Computed values

r2SCAN meta-GGA run on K₃SrAc₂O₆ in C2/m, no. 12 finished: net magnetic moment μ = 0.08 μB/atom
r²SCAN+U run on TlSr₂PuBr₈ in P2/m, no. 10 finished: net magnetic moment μ = 0.42 μB/atom
HSE06 hybrid DFT run on UO₃ in P4/mbm, no. 127 finished: net magnetic moment μ = 0.00 μB/atom
HSE06 hybrid DFT run on CeAs5 in P21/m finished: net magnetic moment μ = 0.17 μB/atom
r2SCAN meta-GGA run on MnCo2B2 in Cmmm (remark: the magnetic order is undecided) finished: net magnetic moment μ = 0.00 μB/atom
rev-vdW-DF2 run on VPtSe2Te2 in P3m1 finished: net magnetic moment μ = 0.23 μB/atom
r2SCAN meta-GGA run on MnCoGe₂ in Cmcm, no. 63 finished: net magnetic moment μ = 0.00 μB/atom
r²SCAN+rVV10 run on FrAuUTe₃ in Cmcm, no. 63 finished: net magnetic moment μ = 0.00 μB/atom
r2SCAN meta-GGA run on UCoAl in P-62m finished: net magnetic moment μ = 0.55 μB/atom
r²SCAN+U run on rutile CoF₂ finished: net magnetic moment μ = 0.00 μB/atom
DFT (PBEsol) run on Mn2CoNi in Cmmm finished: net magnetic moment μ = 0.62 μB/atom
r2SCAN meta-GGA run on CuSn(PO₄)₂ in P2₁/m, no. 11 finished: net magnetic moment μ = 0.00 μB/atom
r2SCAN meta-GGA run on EuTa₂S₆ in P3̄1m, no. 162 finished: net magnetic moment μ = 0.78 μB/atom
rev-vdW-DF2 run on inverse spinel NiFe₂O₄ in Imma, no. 74 finished: net magnetic moment μ = 0.28 μB/atom; vs measured: NiFe2O4 (spinel, Fd-3m): saturation moment per atom = 0.329 μB (low temperature)
r²SCAN+rVV10 run on ordered Cd₀.₄Zn₀.₆S in C2, no. 5 finished: net magnetic moment μ = 0.00 μB/atom
r2SCAN meta-GGA run on Sc₁₂Ni₅Sb in Immm, no. 71 finished: net magnetic moment μ = 0.08 μB/atom
r2SCAN meta-GGA run on FeCo₂Ga₄ in I4/mmm, no. 139 (remark: doubtful) finished: net magnetic moment μ = 0.03 μB/atom
r²SCAN+U+rVV10 run on Rb₃CuMn₂Br₉ in P3̄m1, no. 164 finished: net magnetic moment μ = 0.60 μB/atom
r²SCAN+rVV10 run on Ca₆PtAs₂ in P6̄2m, no. 189 finished: net magnetic moment μ = 0.08 μB/atom
r²SCAN+U run on MnTi₂F₉ in P3̄m1, no. 164 (remark: the magnetic order is undecided) finished: net magnetic moment μ = 0.50 μB/atom
r²SCAN+rVV10 run on Ag₃NbTe₄ in P4̄3m, no. 215 finished: net magnetic moment μ = 0.00 μB/atom
r2SCAN meta-GGA run on Co₃NiIr₄As₂₄ in R3̄, no. 148 finished: net magnetic moment μ = 0.00 μB/atom
r²SCAN+rVV10 run on spinel ZnCr₂S₄ in Fd3̄m, no. 227 finished: net magnetic moment μ = 0.86 μB/atom; vs measured: saturation moment per atom = 0.8571 μB (single crystal, in a saturating field, 1.5 K, pulsed-field magnetisation)
r²SCAN+rVV10 run on HfSiF₈ in P1̄, no. 2 finished: net magnetic moment μ = 0.00 μB/atom
vdW-DF-cx run on CaLaGa₄ in P6/mmm, no. 191 finished: net magnetic moment μ = 0.00 μB/atom
r²SCAN+rVV10 run on WAs₂Te₂ in R3m, no. 160 finished: net magnetic moment μ = 0.00 μB/atom
HSE06 hybrid DFT run on RuCoNiAl, slab cut parallel to the (100) plane, about 7 Å thick finished: net magnetic moment μ = 0.91 μB/atom
r²SCAN+rVV10 run on C10H14F6N2O4V2 in P-1 finished: net magnetic moment μ = 0.03 μB/atom
r2SCAN meta-GGA run on SrAgF₄ in C2/m, no. 12 finished: net magnetic moment μ = 0.00 μB/atom
r2SCAN meta-GGA run on Tb₂Ni₂Sn in Immm, no. 71 (remark: 4f moments left out) finished: net magnetic moment μ = 0.00 μB/atom
r2SCAN meta-GGA run on NaBa₃RhO₆ in R3̄c, no. 167 finished: net magnetic moment μ = 0.18 μB/atom
DFT (PBEsol) run on V₂CoC in R3m, no. 160 finished: net magnetic moment μ = 0.09 μB/atom